Calculated properties

Formula	Symmetry	Case	Functional	Mean atomic volume [Å^3/atom]	lab value
NiCo6Fe7	P2/m, no. 10	-	MEAM (force field)	11.6	-
4H-Ag	P63/mmc	at 2.5 GPa	DFT-r2SCAN	17.0	Ag (P63/mmc) at ambient pressure: volume 18.04 Å³/atom (diffraction)
BaAl2O7B2	C2, no. 5	-	DFT-r2SCAN	15.8	-
3C-SiC	F-43m, no. 216	-	DFT-PBE	10.5	volume 10.35 Å³/atom (diffraction)
MoSTe	F-43m, no. 216	-	PET-OMAD-S (machine-learned potential)	21.8	-
Nb2B3Br15	P3, no. 143	-	r2SCAN+D4	36.4	-
BeFeSi	Fdd2, no. 43	-	DFT-r2SCAN	9.6	-
Bi2Ti2CsO	P4/mmm, no. 123	-	r2SCAN+rVV10	25.9	-